Simulation summary

We ran GGA-PBE on CuHg(SeO3)2 (P21/c) (remark: it relaxed far from the starting structure) and found that its unit-cell parameter a is 7.533 Å, its b-axis length is 11.966 Å, its length of lattice vector c is 8.042 Å and its lattice parameter β is 98.61 degrees.
We ran r2SCAN meta-GGA on Ta2Si (I4/mcm, #140) and found that its unit-cell parameter a is 6.172 Å, its length of lattice vector c is 5.044 Å, its mass per unit volume is 13.48 g cm⁻³, its ⟨dNN⟩ is 2.595 Å, its shortest Si nearest-neighbour distance is 2.522 Å and its longest Si–X distance (X = first-shell neighbor) is 2.631 Å. Measurements on Ta2Si (I4/mcm) find a = 6.157 Å (tetragonal) and a density of 13.54 g/cm³ (X-ray).
We ran HSE06 hybrid DFT on Ag2In2SeS3 (C2, #5) (+1.5% biaxial strain in the (001) plane) and found that its unit-cell parameter a is 13.11 Å, its b-axis length is 6.034 Å, its length of lattice vector c is 5.902 Å, its mass per unit volume is 4.968 g cm⁻³, its ⟨dNN⟩ is 2.525 Å and its shortest S nearest-neighbour distance is 2.490 Å.
When In2Al3P4Sb (R3m, #160) is calculated with r2SCAN meta-GGA, the unit-cell parameter a is 4.089 Å, the length of lattice vector c is 50.26 Å, the mass per unit volume is 3.808 g cm⁻³ and the ⟨dNN⟩ is 2.455 Å.
We ran r2SCAN meta-GGA on Rh substituting for Ru in WMoRu3Co3 (P-6m2) (1 in 9) and found that its unit-cell parameter a is 5.306 Å, its length of lattice vector c is 4.181 Å, its average distance from the dopant site to its 12 nearest neighbors is 2.630 Å and its relative variation of the volume per atom is -0.019 %.
When B20 FeGe is calculated with rVV10, the unit-cell parameter a is 4.698 Å. In experiments on FeGe (P213), a = 4.7 Å (B20).
When Ga2O3 (R3m) is calculated with r2SCAN meta-GGA, the unit-cell parameter a is 3.140 Å, the length of lattice vector c is 17.89 Å, the mass per unit volume is 6.109 g cm⁻³ and the ⟨dNN⟩ is 1.941 Å. As measured, Ga2O3 (α (corundum), R-3c) has a density of 6.4762 g/cm³ (297 K, X-ray density).
When oxygen-site sulfur (S_O) (site 3 of 3) in Ba3La4O9 (R3, #146) (1 in 18) is calculated with r2SCAN meta-GGA, the unit-cell parameter a is 6.405 Å, the length of lattice vector c is 27.32 Å, the average distance from the dopant site to its 4 nearest neighbors is 2.981 Å and the relative variation of the volume per atom is 2.341 %.
We ran r2SCAN meta-GGA on Ba2Pt4Ga3Sn (P-4m2, #115) and found that its unit-cell parameter a is 4.582 Å and its length of lattice vector c is 10.38 Å.
When CeMoO4Cl (Pc, #7) is calculated with GGA-PBE, the unit-cell parameter a is 9.744 Å, the b-axis length is 5.948 Å, the length of lattice vector c is 7.757 Å and the lattice parameter β is 90.15 degrees.
When Y2Ni4ZnGe3 (C222, #21) is calculated with r2SCAN meta-GGA, the unit-cell parameter a is 5.694 Å, the b-axis length is 5.699 Å and the length of lattice vector c is 9.682 Å.
We ran r2SCAN meta-GGA on Zr4AgGa (I422) and found that its unit-cell parameter a is 6.942 Å, its length of lattice vector c is 5.174 Å, its mass per unit volume is 7.225 g cm⁻³, its ⟨dNN⟩ is 2.821 Å, its shortest Ag nearest-neighbour distance is 2.587 Å and its longest Ag–X distance (X = first-shell neighbor) is 2.938 Å.
We ran HSE06 hybrid DFT on RbCsZn2As2 (P-3m1, #164) and found that its unit-cell parameter a is 7.401 Å, its b-axis length is 4.273 Å, its length of lattice vector c is 11.42 Å, its mass per unit volume is 4.588 g cm⁻³, its ⟨dNN⟩ is 2.901 Å and its average distance from As to its 3 nearest neighbors is 2.467 Å.
We ran vdW-DF3-opt2 on B2 ZrRu (Pm-3m, #221) and found that its unit-cell parameter a is 3.249 Å. When it is measured, a = 3.253 Å (diffraction).
We ran r2SCAN meta-GGA on manganese-site iron (Fe_Mn) in MnCo2Ge (Fm-3m, #225) (1 in 8) and found that its unit-cell parameter a is 5.686 Å, its average distance from the dopant site to its 8 nearest neighbors is 2.435 Å and its relative variation of the volume per atom is 0.055 %.
We ran GGA-PBEsol on TiFe2In (P4/mmm, #123) (spins 90° spiral) and found that its unit-cell parameter a is 3.004 Å, its length of lattice vector c is 5.993 Å, its mass per unit volume is 8.422 g cm⁻³ and its ⟨dNN⟩ is 2.558 Å.